formula; space group; case; theory; remark; result; experiment
C40 chromium disilicide (CrSi2); P6_222, No. 180; -; DFT-PBEsol; -; "lowest optical phonon frequency at Γ (imaginary shown as negative) 205.2 cm^-1; mean coefficient of linear thermal expansion at room temperature 7.534 ppm/°C; α⊥c(300 K) 8.136 ppm/°C; linear expansion coefficient α∥c at room temperature 6.331 ppm/°C; heat-capacity-weighted average of the mode Grüneisen parameters at room temperature 1.646; constant-pressure heat capacity (Cp) at room temperature 61.38 J/(mol K)"; linear thermal expansion coefficient = 13 10⁻⁶/K (hexagonal), linear thermal expansion coefficient = 14.58 10⁻⁶/K (in the basal plane, 295 to 800 K, powder X-ray diffraction), linear thermal expansion coefficient = 7.4 10⁻⁶/K (along c, 293 to 873 K), Grüneisen parameter = 2 (295 K, approximate), heat capacity = 63.58 J/(mol K) (298.15 K)
PbSnGe2Te4; R3m; temperature: 300; PET-OMAD, anharmonic (SCPH), at 300 K (on a structure that the potential relaxed and DFT didn't); -; "MLIP-based SCPH volume V at room temperature 29.34 Å3/atom; vibrational entropy at room temperature from SCPH with a machine-learning potential 393.6 J/(mol K)"; -
rock-salt hafnium carbide (HfC); -; -; DFT-PBEsol; -; "mean coefficient of linear thermal expansion at room temperature 5.340 ppm/°C; heat-capacity-weighted average of the mode Grüneisen parameters at room temperature 1.601; constant-pressure heat capacity (Cp) at room temperature 37.90 J/(mol K); 298.15 K entropy 38.80 J/(mol K)"; linear thermal expansion coefficient = 6.59 10⁻⁶/K (298 to 885 K), heat capacity = 34.43 J/(mol K) (298 K), standard entropy = 39.5 J/(mol K) (cubic, 298 K)
K3Pd4Au11; P6/mmm; at: L; r2SCAN, harmonic, at constant volume; -; harmonic vibrational heat capacity at 298 K calculated with r2SCAN 437 J/(mol K); -
AlAu2; Pnma, No. 62; -; a learned potential, quasi-harmonic to first order, at constant pressure, on a structure that the potential relaxed and DFT didn't; -; MLIP-predicted specific heat at constant pressure at room temperature 73.8 J/(mol K); -
Ca2LiPt2; Immm, No. 71; -; PBEsol, harmonic, at constant volume; -; constant-volume heat capacity at 298 K (PBEsol, harmonic approximation) 115.5 J/(mol K); -
NaO2Sm; Cccm, No. 66; -; r2SCAN, harmonic; -; "r2SCAN ratio of the top to the bottom of the first phonon gap (1 if gapless) 1.07; r2SCAN zero-point vibrational energy 48.5 meV/atom; r2SCAN vibrational entropy at 298 K 99.6 J/(mol K)"; -
In4AsN3; P-43m; -; DFT-PBEsol; -; "mean coefficient of linear thermal expansion at room temperature 5.089 ppm/°C; heat-capacity-weighted average of the mode Grüneisen parameters at room temperature 0.818; constant-pressure heat capacity (Cp) at room temperature 170.96 J/(mol K); 298.15 K entropy 222.72 J/(mol K)"; -
CrF6Mg; R-3, No. 148; -; harmonic phonons (r2SCAN+U, with PBE+U's Born charges); -; "r2SCAN+U vibrational entropy S_vib at 298 K 165.6 J/(mol K); wavenumber of the softest cell-doubling mode from r²SCAN+U (negative when imaginary) 81 cm^-1; ratio of upper to lower edge of the lowest phonon band gap (r2SCAN+U, 1 if no gap) 1.04; r2SCAN+U wavenumber of the highest optical mode at Γ excluding the non-analytical term 654 cm^-1; r2SCAN+U most negative phonon frequency (0 if no imaginary modes) 0 cm^-1; lowest q = 0 optical phonon wavenumber at the r2SCAN+U level (negative for an unstable mode) 119 cm^-1"; -
NaI (sodium iodide); Fm-3m, No. 225; -; PET-OMAD-S (machine-learned potential); -; "mean coefficient of linear thermal expansion at room temperature 44.25 ppm/°C; heat-capacity-weighted average of the mode Grüneisen parameters at room temperature 1.685; constant-pressure heat capacity (Cp) at room temperature 52.30 J/(mol K); 298.15 K entropy 99.10 J/(mol K)"; linear thermal expansion coefficient = 44.7 10⁻⁶/K (300 K), Grüneisen parameter = 1.9 (298.15 K, thermodynamic), heat capacity = 52.09 J/(mol K) (298 K), standard entropy = 98.5 J/(mol K) (298 K)
NaHF2 (sodium bifluoride); R-3m, No. 166; -; DFT-PBEsol; -; 298.15 K entropy 87.52 J/(mol K); standard entropy = 90.9 J/(mol K) (298 K)
rock-salt ZrC; Fm-3m; -; DFT-PBEsol; -; "mean coefficient of linear thermal expansion at room temperature 5.469 ppm/°C; heat-capacity-weighted average of the mode Grüneisen parameters at room temperature 1.586; constant-pressure heat capacity (Cp) at room temperature 37.88 J/(mol K); 298.15 K entropy 32.68 J/(mol K)"; linear thermal expansion coefficient = 6.7 10⁻⁶/K (face-centred cubic, 293 to 873 K), heat capacity = 9.13 cal/(mol K) (298.15 K), standard entropy = 7.9 cal/(mol K) (298.15 K)
rock-salt calcium selenide (CaSe); -; -; DFT-PBEsol; -; "mean coefficient of linear thermal expansion at room temperature 14.61 ppm/°C; heat-capacity-weighted average of the mode Grüneisen parameters at room temperature 1.466; constant-pressure heat capacity (Cp) at room temperature 48.48 J/(mol K); 298.15 K entropy 69.84 J/(mol K)"; heat capacity = 11.5 cal/(mol K) (298.15 K), standard entropy = 67 J/(mol K) (B1, 298.15 K)
LiSbTe2; R-3m, No. 166; -; PET-OMAD-S (machine-learned potential); -; 298.15 K entropy 176.36 J/(mol K); -
hcp Mg; P63/mmc; -; DFT-PBEsol; -; "lowest optical phonon frequency at Γ (imaginary shown as negative) 130.8 cm^-1; mean coefficient of linear thermal expansion at room temperature 22.55 ppm/°C; α⊥c(300 K) 22.79 ppm/°C; linear expansion coefficient α∥c at room temperature 22.05 ppm/°C; heat-capacity-weighted average of the mode Grüneisen parameters at room temperature 1.464; constant-pressure heat capacity (Cp) at room temperature 24.47 J/(mol K)"; linear thermal expansion coefficient = 25 10⁻⁶/K (hcp, 298 K), linear thermal expansion coefficient = 27 10⁻⁶/K (hexagonal, in the basal plane, 298 K), linear thermal expansion coefficient = 26 10⁻⁶/K (along c, 293 K), Grüneisen parameter = 1.55 (hcp, 293 K), heat capacity = 25 J/(mol K) (hcp)
Be (beryllium); P6_3/mmc, No. 194; under 6 GPa; DFT-PBEsol; -; "lowest optical phonon frequency at Γ (imaginary shown as negative) 485.6 cm^-1; mean coefficient of linear thermal expansion at room temperature 8.341 ppm/°C; α⊥c(300 K) 9.212 ppm/°C; linear expansion coefficient α∥c at room temperature 6.597 ppm/°C; heat-capacity-weighted average of the mode Grüneisen parameters at room temperature 1.097; constant-pressure heat capacity (Cp) at room temperature 14.92 J/(mol K)"; "Be (P63/mmc) at ambient pressure: linear thermal expansion coefficient = 12 10⁻⁶/K (at STP), Grüneisen parameter = 1.17; Be (hcp, P63/mmc) at ambient pressure: linear thermal expansion coefficient = 11.1 10⁻⁶/K (along c, 323 K, X-ray diffraction); Be (α, P63/mmc) at ambient pressure: heat capacity = 16.4 J/(mol K); Be (α, hcp, P63/mmc) at ambient pressure: linear thermal expansion coefficient = 12 10⁻⁶/K (in the basal plane, 293 K)"
CaCl2 (calcium chloride); Fm-3m, No. 225; -; DFT-PBEsol; -; "lowest optical phonon frequency at Γ (imaginary shown as negative) 158.8 cm^-1; mean coefficient of linear thermal expansion at room temperature 26.30 ppm/°C; heat-capacity-weighted average of the mode Grüneisen parameters at room temperature 2.110; constant-pressure heat capacity (Cp) at room temperature 74.85 J/(mol K); 298.15 K entropy 106.05 J/(mol K)"; "CaCl2 (Pnnm): linear thermal expansion coefficient = 22.3 10⁻⁶/K (300 to 463 K), heat capacity = 72.9 J/(mol K) (298.15 K, evaluated compilation); CaCl2 (hydrophilite, Pnnm): standard entropy = 104.6 J/(mol K) (298.15 K)"
K2PdBr4; P4/mmm; -; PET-OMAD-S (machine-learned potential); -; 298.15 K entropy 327.60 J/(mol K); -
CdMgSe2; P3m1, No. 156; -; PET-OMAD-S (machine-learned potential); -; "lowest optical phonon frequency at Γ (imaginary shown as negative) 36.27 cm^-1; mean coefficient of linear thermal expansion at room temperature 3.289 ppm/°C; α⊥c(300 K) 5.280 ppm/°C; linear expansion coefficient α∥c at room temperature -0.692 ppm/°C; heat-capacity-weighted average of the mode Grüneisen parameters at room temperature 0.326; constant-pressure heat capacity (Cp) at room temperature 94.48 J/(mol K)"; -
K2O12TeW3; P2_1/c, No. 14; -; r2SCAN, harmonic; -; "r2SCAN vibrational entropy at 298 K 414 J/(mol K); r2SCAN minimum phonon frequency ω_min over cell-doubling modes (< 0 if imaginary) 27 cm^-1; ω_max(Γ) (r2SCAN, no LO-TO splitting) 982 cm^-1; mean phonon wavenumber at the r²SCAN level 357 cm^-1; r2SCAN zero-point vibrational energy 66.3 meV/atom; most negative vibrational frequency with the r2SCAN meta-GGA (0 if all frequencies are real) 0 cm^-1"; -
2H delafossite silver aluminate (AgAlO2); -; -; PET-OMAD-S (machine-learned potential); -; "lowest optical phonon frequency at Γ (imaginary shown as negative) 52.30 cm^-1; mean coefficient of linear thermal expansion at room temperature 7.621 ppm/°C; α⊥c(300 K) 9.652 ppm/°C; linear expansion coefficient α∥c at room temperature 3.560 ppm/°C; heat-capacity-weighted average of the mode Grüneisen parameters at room temperature 1.323; constant-pressure heat capacity (Cp) at room temperature 74.72 J/(mol K)"; -
Ba2Mg17; R-3m, No. 166; -; PET-MAD corrected by r2SCAN, by thermodynamic integration; -; "latent heat of melting from a potential corrected by density functional theory 234 kJ/mol; solid-to-liquid volume change predicted by a DFT-corrected ML potential 4.8 %; m.p. 1021 K"; melting point = 707 °C
Rb; Im-3m; -; DFT-PBEsol; doubtful; "mean coefficient of linear thermal expansion at room temperature 68.09 ppm/°C; heat-capacity-weighted average of the mode Grüneisen parameters at room temperature 1.229; constant-pressure heat capacity (Cp) at room temperature 27.45 J/(mol K); 298.15 K entropy 74.38 J/(mol K)"; linear thermal expansion coefficient = 90 10⁻⁶/K (295 K), Grüneisen parameter = 1.48 (bcc), heat capacity = 7.27 cal/(mol K) (constant value given from 298 K to melting point), standard entropy = 76.8 J/(mol K) (298.15 K, evaluated compilation)
H3PbTi3; Pm-3n, No. 223; -; PBEsol+DMFT at 600 K with a fixed double counting; -; "magnetic-ion PDOS normalized to the total DOS at the poorer DMFT gap edge (0 when the gap is absent or determined by a wide band) 0.0 %; electronic heat capacity coefficient by DMFT 14.0 mJ/(mol K²)"; -